First-principles data

We ran HSE06@PBE on a 2D form of SnPbSe2 (using the SnHgSe2 cell parameters) and found that its calculated band gap is 0.9 eV.
We ran DFT-HSE06 on Ti3Ni2Rh2As4 [No. 6] and found that its calculated band gap is 0.0 eV.
When W2Mo2Ni [No. 1] (ε_biax = +1.5% in the (001) plane, all other strains zero) is calculated with DFT-r2SCAN, the calculated band gap is 0.0 eV.
When Dy2BC [No. 63] is calculated with DFT-r2SCAN (remark: 4f levels left out), the calculated band gap is 0.0 eV.
We ran DFT-r2SCAN on RuCo2NiAl2 [P3m1] (at 2.5 GPa) and found that its calculated band gap is 0.0 eV.
We ran DFT-HSE06 on CoNiIr [No. 63] and found that its calculated band gap is 0.0 eV.
When Tl2Cu2SnS4 [No. 72] (structure relaxed at the r²SCAN level) is calculated with DD-RSH-CAM (remark: without spin–orbit coupling, which may invert its bands), the calculated band gap is 1.4 eV. As measured, it has a band gap of 1.4 eV (powder).
When SrCaZr2O6 [No. 65] is calculated with DFT-HSE06, the calculated band gap is 4.8 eV.